formula, space group, system, functional, remark, result, measured
orthorhombic YInO3, -, applied [001]–[010] shear of +0.75%, r2SCAN meta-GGA, without LO-TO splitting, highest zone-center phonon 630 cm⁻¹, "unstrained YInO3 (P63cm): highest zone-centre phonon = 611 cm⁻¹ (powder, 295 K, Raman)"
BaAu4Bi4, P42/nmc, -, r2SCAN+rVV10, -, states at Fermi level with spin-orbit coupling 0.47 per eV per atom, -
Ca2Rh3PdGe4, P-4m2, -, r2SCAN meta-GGA, -, volume 18.0 Å³ per atom, -
lithium cerium scandium sulfide LiCe2ScS5, Cmc21, -, r2SCAN meta-GGA, -, energy above hull 51 meV/atom; cohesive energy 5.34 eV/atom; density 4.33 g/cm³, -